First-principles data

Calculations on K2TiSi6O15 (P21) with DFT-r2SCAN yield an electron density of states mass of 23 m_e, an effective density of conduction states at 300 K of 2.7e+21 per cm³, a distance to the next conduction band of 0.00 eV, a hole mass of 9.5 m_e, a hole density of states mass of 9.6 m_e and an effective density of valence states at 300 K of 7.4e+20 per cm³. Calculations on a (100)-oriented Ag2GeSeS2 surface (Cmc2_1) (outermost layer Ag, subsurface S, from the bulk band edges) with DFT-r2SCAN yield a surface electron affinity of 4.8 eV. With DFT-r2SCAN, we obtain for SnIn2AgBa (I4mm) an electrons per atom (filled shells, Ba 5p) of 6.0, a band centre from the Fermi level (filled shells, Ba 5p) of -14.06 eV, an electrons per atom (filled shells, Ag 4d) of 9.8, a band centre from the Fermi level (filled shells, Ag 4d) of -5.16 eV, an electrons per atom (filled shells, In 5s) of 1.3 and a band centre from the Fermi level (filled shells, In 5s) of -5.19 eV. With DFT-HSE06, we obtain for Hf3CoSe6 (R-3) a calculated band gap of 0.0 eV. Calculations on TmPm2Cs3Te6 (C2/m) with r2SCAN+rVV10 (remark: 4f levels left out) yield an energy above hull of 3 meV/atom, a density of 5.66 g/cm³ and a formation energy with spin-orbit coupling of -1.651 eV/atom. With DFT-HSE06, we obtain for Mg vacancy in double perovskite Ba2MgWO6 (Fm-3m) (remark: further charges may be stable) a transition level above valence band (+3/-2) of 1.08 eV and a transition level below conduction band (+3/-2) of 3.24 eV. Calculations on GeS (P3m1) (-1% biaxial strain in the (0001) plane) with r2SCAN+rVV10 yield a lowest optical phonon at the zone centre (negative if imaginary) of 249.8 cm⁻¹. With BEEF-vdW, we obtain for Si3C2Sn (P3m1) ((0001) in-plane biaxial strain of +1.5%) a density of states within about 0.4 eV of the Fermi level of 0.102 states/eV per atom, an energy relative to the unstrained cell of 5.614 meV/atom and a mean in-plane stress, positive in tension of 3.762 GPa. With r2SCAN+U, we obtain for LaMn3Sc4O12 (Im-3) a net magnetic moment of 0.0 μB per atom. Calculations on Re2BiO6 (C2/c) with DFT-r2SCAN yield a density of 10.27 g/cm³, an energy above competing phases of -22 meV/atom and a states at Fermi level of 0.25 per eV per atom. Calculations on Al3Rh2Mo (P4/mmm) with DFT-HSE06 yield a volume of 14 Å³ per atom. Calculations on Sc4SbTe4 (C2/m) (-2% uniaxial strain parallel to [001]) with DFT-r2SCAN yield a density of states within about 0.2 eV of the Fermi level of 0.321 states/eV per atom, an energy relative to the unstrained cell of 2.266 meV/atom and a uniaxial stress, positive in tension of -1.321 GPa. With r2SCAN+rVV10, we obtain for amorphous Ta63Si24Ti13 oxide (remark: a learned potential made the glass) a harmonic heat capacity (500 K) of 0.432 J/(g K) and a harmonic heat capacity (600 K) of 0.451 J/(g K). With DFT-r2SCAN, we obtain for a (001)-oriented PtScSi surface (Pnma) (outermost layer Sc, subsurface PtSi) a work function of 3.4 eV. Calculations on CrCaF5 (C2/c) with r2SCAN+U yield a volume of 14 Å³ per atom. As measured, it has a volume of 14.11 Å³/atom (diffraction). Calculations on NiMgSc (Cmcm) with DFT-r2SCAN yield a bulk modulus of 64 GPa.